| Compound | Space group | Theory | Remark | Result | experimental value |
|---|---|---|---|---|---|
| rhombohedral TiSc$_{15}$Mg$_{8}$O$_{32}$ | No. 166 | PBE0 | the magnetic order is undecided | largest atomic moment 0.68 μB; magnetisation 0.02 T | - |
| GeNbO4 | I41md | r²SCAN | - | largest atomic moment 0.41 μB; magnetisation 0.00 T; lead of parallel spins over the best other order -21 meV per magnetic atom | - |
| tetragonal CdCuF$_{4}$ | No. 140 | r²SCAN | - | largest atomic moment 0.76 μB; magnetisation 0.00 T; lead of parallel spins over the best other order -2 meV per magnetic atom | - |
| MgVN2 | R-3m | GGA-PBEsol | the magnetic order is undecided | largest atomic moment 0.27 μB; magnetisation 0.11 T; size of the spin polarisation at Fermi level 32 %; lead of parallel spins over the best other order 1 meV per magnetic atom | - |
| orthorhombic RuCuO$_{4}$ | No. 65 | r2SCAN+U | - | largest atomic moment 0.64 μB; magnetisation 0.00 T; lead of parallel spins over the best other order -21.7 meV per magnetic atom | - |
| tetragonal Pt$_{4}$NiCo$_{3}$ | No. 123 | r²SCAN | - | largest atomic moment 2.21 μB; magnetisation 0.95 T; size of the spin polarisation at Fermi level 68 %; lead of parallel spins over the best other order 27 meV per magnetic atom | - |
| wurtzite cobalt monoxide | - | r2SCAN+U | - | largest atomic moment 2.46 μB; magnetisation 0.00 T; lead of parallel spins over the best other order -56 meV per magnetic atom | CoO (NaCl type, Fm-3m): ordered moment = 3.8 μB (for Co, extrapolated to 0 K) |
| Mo2O3(OH) | P1 | r2SCAN+U | - | largest atomic moment 1.68 μB; magnetisation 0.00 T; lead of parallel spins over the best other order -6 meV per magnetic atom | - |
| monoclinic MnCuO$_{2}$ | No. 12 | r²SCAN | - | largest atomic moment 3.27 μB; magnetisation 0.00 T; lead of parallel spins over the best other order -49 meV per magnetic atom | ordered moment = 3.03 μB (for Mn, roughly, at 4 K, by neutron diffraction, on a powder) |
| cubic InGd$_{3}$ | No. 221 | r²SCAN | - | largest atomic moment 7.54 μB; magnetisation 2.32 T; size of the spin polarisation at Fermi level 34 %; lead of parallel spins over the best other order 30 meV per magnetic atom | - |
| trigonal NiAsO$_{3}$ | No. 162 | HSE | - | largest atomic moment 1.72 μB; magnetisation 0.00 T; lead of parallel spins over the best other order -8 meV per magnetic atom | - |
| cubic rubidium copper trifluoride | No. 221 | r²SCAN | - | largest atomic moment 0.77 μB; magnetisation 0.17 T; size of the spin polarisation at Fermi level 100 %; lead of parallel spins over the best other order 21.3 meV per magnetic atom | - |